Q: What does r2SCAN, from the optical spectrum give for Sr2TaTcO6 (space group Fm-3m)?
A: The free-carrier plasma frequency ω_p is 3.10 eV.

Q: What does r2SCAN, for the best-conducting or the mean polarisation give for Hg2BaNa3 (space group P6/mmm)?
A: The lowest plasmon energy (best-conducting or mean polarization) is 6.01 eV.

Task: estimate the PBE+D3(BJ) result for a freestanding sheet of In6Se5S (uniaxial ε = -2% along the shortest lattice translation).
Answer: electron effective mass m* 0.19 m_0

Q: What does r2SCAN+rVV10 give for AlPdTa6 (space group Pm-3)?
A: The cell volume per atom is 17.1 Å3/atom.

Q: What does vdW-DF give for MgO (space group Fm-3m)?
A: The cell volume per atom is 10.0 Å3/atom.
Experimentally, MgO (Fm-3m) has a volume of 9.35 Å³/atom (300 K, diffraction).

Q: What does DFT-HSE06 give for cubic ZrCs2I6?
A: The theoretical band gap is 2.59 eV.

Q: What does PET-MAD-S 1.6+D3(BJ) (machine-learned potential) give for a freestanding sheet of ordered Hf0.5Ti0.5NCl (space group P21/m) (layer count 2)?
A: The energy of cleavage is 0.26 J/m2.

Q: What does DFT-PBE give for ZrLi2S3 (space group C2/m)?
A: The magnetic moment is 0.00 μB/atom.